Simulation summary

Q: What does r²SCAN give for Ga8As7N (F-43m, no. 216) (remark: without LO-TO splitting)?
A: The highest phonon wavenumber at q = 0 (without LO–TO splitting) is 397 cm⁻¹.

Q: What does LDA give for Co2NiGe2 (R3m, no. 160) (+1.6% uniaxial strain parallel to [11-20])?
A: The average volume per atom is 11.4 Å³ per atom.

Q: What does r²SCAN give for HfTa5C5 (C2/m, no. 12)?
A: The formation energy is -0.76 eV/atom.

Q: What does r²SCAN give for Sc2AuSi2 (P4/mbm, no. 127)?
A: The L* (CIELAB colour) is 74, the CIE a* is 0.00, the b* (CIELAB color) is 0.00 and the C* (CIELAB color) is 1.

Task: estimate the rVV10 result for TiSHI (R3m, no. 160).
Answer: c13 11.91 GPa, c33 55.91 GPa, c44 8.51 GPa and Poisson's ratio from the Hill-averaged bulk and shear moduli 0.285

Task: estimate the HISS result for a (11-20) thin film of K2CuCoH6 (film thickness ~11 Å, plane indexed on the ordered lattice).
Answer: calculated direct band gap 2.752 eV

Task: estimate the r2SCAN+rVV10 result for Ba2GaSnAs (P21/m).
Answer: rigidity modulus 17.1 GPa, modulus of elasticity in tension 43.2 GPa, Poisson coefficient 0.27, ρ 5.05 g/cm^3, bulk modulus (K) 30.1 GPa and elastic anisotropy (universal index) 0.70

Measurements on NbAs (I41md) find a band gap of 0 eV (metallic, no gap).
Task: estimate the HISS result for NbAs (I41md, no. 109).
Answer: calculated band gap 0.00 eV

Task: estimate the r²SCAN result for LiAgF2 (C2/m).
Answer: electron effective mass along a direction 15° from [001] 0.58 mₑ, electron mass parallel to the b-axis 1.8 mₑ and electron mass in a direction 15° away from the perpendicular to the b–c plane 1.8 mₑ

Q: What does r2SCAN+rVV10 give for In2NpBr8 (C2/m)?
A: The effective electron mass in the a direction is 8.1 mₑ and the electron mass parallel to the b-axis is 17 mₑ.

Q: What does r2SCAN+U give for Cr3O5 (C2/c, no. 15)?
A: The K/μ is 1.86, the longitudinal wave velocity is 8.61 km s⁻¹, the transverse wave speed c_T is 4.82 km s⁻¹, the average speed of sound is 5.36 km s⁻¹, the Debye temperature θ_D is 744 K and the κ_min is 2.2 W m⁻¹ K⁻¹.

Q: What does r2SCAN+rVV10 give for HgCd3Se4 (P-43m, no. 215)?
A: The average atomic basin volume of mercury from Bader analysis is 27.2 Å^3, the average atomic basin volume of cadmium from Bader analysis is 22.2 Å^3 and the average atomic basin volume of selenium from Bader analysis is 33.6 Å^3.

Task: estimate the r²SCAN result for FeBi2SnO6 (P21/c).
Answer: formation energy -1.42 eV/atom

Task: estimate the PBEsol result for Ga3AlN2P2 (P3m1, no. 156) (remark: doubtful: differences from other cells or methods may come from unequal k-meshes, smearings or other settings).
Answer: lowest ω_opt(Γ) (< 0 if imaginary) 63.61 cm⁻¹

Q: What does r2SCAN shifted to the HSE06 gap give for Ba3CaRuO6 (R-3c, no. 167)?
A: The n_o(589 nm) is 2.12 and the c-axis refractive index at 589 nm is 2.17.

Task: estimate the r²SCAN result for half-Heusler ScPtSb (evaluated at temperature T = 600 K).
Answer: median phonon MFP for thermal transport 40 nm, median v_g of heat-carrying phonons 2.2 km s⁻¹ and τ_median of heat-conducting phonons 18 ps

Q: What does r²SCAN give for Sr4RhTaO8 (Cmmm, no. 65)?
A: The energy separation between the two highest valence bands is 0.03 eV.

Task: estimate the HSE06 + spin-orbit coupling result for electrons in AgZn2GaS4 (I-42m).
Answer: maximum power factor per unit relaxation time (PF/τ) at 300 K 1.8 ×10¹⁰ W/(m K² s), maximum power factor per unit relaxation time (PF/τ) at 600 K 4.9 ×10¹⁰ W/(m K² s) and maximum power factor per unit relaxation time (PF/τ) at 900 K 8.8 ×10¹⁰ W/(m K² s)

Task: estimate the r²SCAN result for InAl3As4 (P-43m).
Answer: K_0 71 GPa

Q: What does r²SCAN give for Mo3Si4 (I4/mmm, no. 139)?
A: The r²SCAN fraction of the positive part of CTE(300 K) compensated by modes with γ_i < 0 is 0.00 %, the mean linear thermal expansion coefficient at 300 K within the full quasi-harmonic approximation (r2SCAN) is 6.7 ppm/K and the mean linear CTE mismatch with 21 × 10⁻⁶/K at 300 K (r2SCAN) is 14.5 ppm/K.

Task: estimate the r²SCAN result for LaBSe3 (P21/c, no. 14).
Answer: electron band mass 2.30 mₑ

Task: estimate the HSE06 result for a vacancy on the S sublattice in SrLaAgSe2S (Cmcm, no. 63) (remark: further charges may be stable).
Answer: transition level ε(+1/+2) measured from the VBM 0.89 eV, transition level ε(+1/+2) measured down from the CBM 1.42 eV, transition level ε(0/+1) measured from the VBM 0.95 eV and transition level ε(0/+1) measured down from the CBM 1.36 eV

Task: estimate the HSE06 result for Li7MgScHf6N12 (C2, no. 5).
Answer: calculated SOC-corrected band gap 2.21 eV

Q: What does r2SCAN+rVV10 give for Ca5GaBi6 (C2/m, no. 12)?
A: The L* (CIELAB colour) is 84, the CIE a* is -1, the b* (CIELAB color) is 11 and the C* (CIELAB color) is 11.